Calculated properties

Within GW (G0W0@r2SCAN), tetragonal Ba₂Lu₂O₅ (P4/mmm, tetragonal) is found to have a theoretical E_g^dir of 3.80 eV, a renormalisation factor Z at the valence-band maximum of 0.76, a Z_CBM of 0.83, a theoretical energy gap including spin-orbit interaction of 3.75 eV and a theoretical SOC-corrected minimum direct gap of 3.80 eV. Within HSE06, NaWF6 (P-1) is found to have a theoretical E_g^dir of 2.25 eV. monoclinic TiW₂O₈ (C2/c, monoclinic) was studied in r2SCANh, where its theoretical E_g^dir equals 3.95 eV, its theoretical energy gap including spin-orbit interaction equals 3.90 eV, its mass density equals 6.73 g/cm3 and its energy above the convex hull of competing phases equals 40 meV atom⁻¹. Within HSE06, In2Ti3Se6 (P-1) is found to have a theoretical E_g^dir of 0.67 eV. NaRa2NpO6 (Fm-3m) was studied in HSE06, where its theoretical E_g^dir equals 3.12 eV, its theoretical energy gap including spin-orbit interaction equals 2.69 eV and its theoretical SOC-corrected minimum direct gap equals 2.69 eV. As measured, MgF2 (P42/mnm) has a band gap of 12.4 eV (reflectance). Within r2SCAN0, rutile magnesium fluoride (using the r²SCAN-relaxed structure) is found to have a theoretical E_g^dir of 10.81 eV. Within HSE06, orthorhombic EuICl (Pnma, orthorhombic) is found to have a theoretical E_g^dir of 3.11 eV and a theoretical energy gap including spin-orbit interaction of 2.83 eV. Within HSE06, cubic Ac₂Zr₂O₇ (Fd3̄m, cubic) is found to have a theoretical E_g^dir of 5.74 eV, a theoretical energy gap including spin-orbit interaction of 5.56 eV and a theoretical SOC-corrected minimum direct gap of 5.56 eV. Within HSE06, rhombohedral Y₃AlO₆ (R3̄, rhombohedral) is found to have a theoretical E_g^dir of 6.37 eV and a theoretical energy gap including spin-orbit interaction of 6.37 eV. triclinic C₂₄H₁₆Cl₂CuN₂O₄ (P1̄, triclinic) was studied in HSE06, where its theoretical E_g^dir equals 3.25 eV. Mg2SnGeN4 (Pmn21) was studied in HSE06, where its theoretical E_g^dir equals 2.73 eV, its theoretical energy gap including spin-orbit interaction equals 2.73 eV and its theoretical SOC-corrected minimum direct gap equals 2.73 eV. When KI (Fm-3m) is measured, the band gap is 6.2 eV (rocksalt). rocksalt potassium iodide (r2SCAN+rVV10 optimized structure) was studied in HSE06 with spin-orbit coupling, where its theoretical E_g^dir equals 4.69 eV. monoclinic CaHAsO₄ (P2/c, monoclinic) was studied in r2SCAN, where its theoretical E_g^dir equals 4.39 eV. monoclinic CsAgMnCl₄ (P2₁/m, monoclinic) was studied in HSE06, where its theoretical E_g^dir equals 4.44 eV. Within HSE06, monoclinic HfSnO₄ (P2/c, monoclinic) is found to have a theoretical E_g^dir of 5.25 eV and a theoretical energy gap including spin-orbit interaction of 5.21 eV. triclinic C₅H₁₀N₇NaO₂ (P1̄, triclinic) was studied in HSE06, where its theoretical E_g^dir equals 6.42 eV and its theoretical energy gap including spin-orbit interaction equals 6.36 eV. Within HSE06, monoclinic Sr₂PaNpO₈ (P2/m, monoclinic) is found to have a theoretical E_g^dir of 2.57 eV, a theoretical energy gap including spin-orbit interaction of 2.35 eV and a theoretical SOC-corrected minimum direct gap of 2.36 eV. tetragonal KMn₂HTe₂ (P4/mmm, tetragonal) was studied in HSE06, where its theoretical E_g^dir equals 1.48 eV. orthorhombic CaLaAl₃O₇ (Cmm2, orthorhombic) was studied in HSE06, where its theoretical E_g^dir equals 6.20 eV and its theoretical energy gap including spin-orbit interaction equals 6.03 eV. Within HSE06, triclinic C₁₆H₂₄N₆O₂₂ (P1̄, triclinic) is found to have a theoretical E_g^dir of 3.96 eV and a theoretical energy gap including spin-orbit interaction of 3.94 eV. Within HSE06, cubic Au₃NbTe₄ (P4̄3m, cubic) is found to have a theoretical E_g^dir of 1.76 eV. monoclinic Y₄Te₃S₄ (C2/m, monoclinic) was studied in HSE06, where its theoretical E_g^dir equals 2.10 eV, its theoretical energy gap including spin-orbit interaction equals 2.01 eV and its theoretical SOC-corrected minimum direct gap equals 2.03 eV. Within HSE06, Rb2NaCoH6 (Fm-3m) is found to have a theoretical E_g^dir of 3.87 eV and a theoretical energy gap including spin-orbit interaction of 3.78 eV. rhombohedral Sc₃CrO₆ (R3̄, rhombohedral) was studied in r2SCANh, where its theoretical E_g^dir equals 4.46 eV.